1. Al₃AsP₂ in C222, pressurized to 1.5 GPa: DFT-PBEsol V/N 20.9 A^3/atom
2. Cd₂Hg₂Se₃Te in Pm, (100) in-plane biaxial strain of +1.5%: DFT-PBEsol V/N 30.4 A^3/atom
3. Co₃Ga₂In₂ in R-3m, (10-10) in-plane biaxial strain of +0.75%: DFT-PBEsol V/N 14.7 A^3/atom
4. AuB in P-3m1: PET-OMAD-S (machine-learned potential) V/N 12.2 A^3/atom
5. AgNiSn₈ in C222: DFT-PBEsol V/N 23.6 A^3/atom
6. Ag₂F₈RhSr in I-4m2, pressurized to 2 GPa: PET-OMat-S (machine-learned potential) V/N 13.9 A^3/atom
7. AuHfSi in C2/m: DFT-r2SCAN V/N 17.0 A^3/atom
8. CInV₂ in P6₃/mmc: BEEF-vdW V/N 13.5 A^3/atom
9. ordered Sn₀.₁Ge₀.₃Si₀.₆ in R3m, (0001) in-plane biaxial strain of +2.4%: r2SCAN0 V/N 22.8 A^3/atom
10. As₄CoFe in P2/m: DFT-r2SCAN V/N 15.3 A^3/atom
11. lithium zinc orthophosphate in I-4: MS-PBEl V/N 12.2 A^3/atom; vs observed: LiZnPO4 (Cc): volume 11.97 Å³/atom (diffraction)
12. Lu₂O₆Pu in Immm: DFT-r2SCAN V/N 12.0 A^3/atom
13. Cu₄GeMg₅ in P321: DFT-r2SCAN V/N 16.1 A^3/atom
14. BCdNaSe₃ in P-1: r2SCANh V/N 24.8 A^3/atom
15. zinc succinate in C2/c: DFT-r2SCAN V/N 10.3 A^3/atom; vs observed: volume 10.05 Å³/atom (125 K, diffraction)
16. BeSb2 in I41/amd: DFT-r2SCAN V/N 26.1 A^3/atom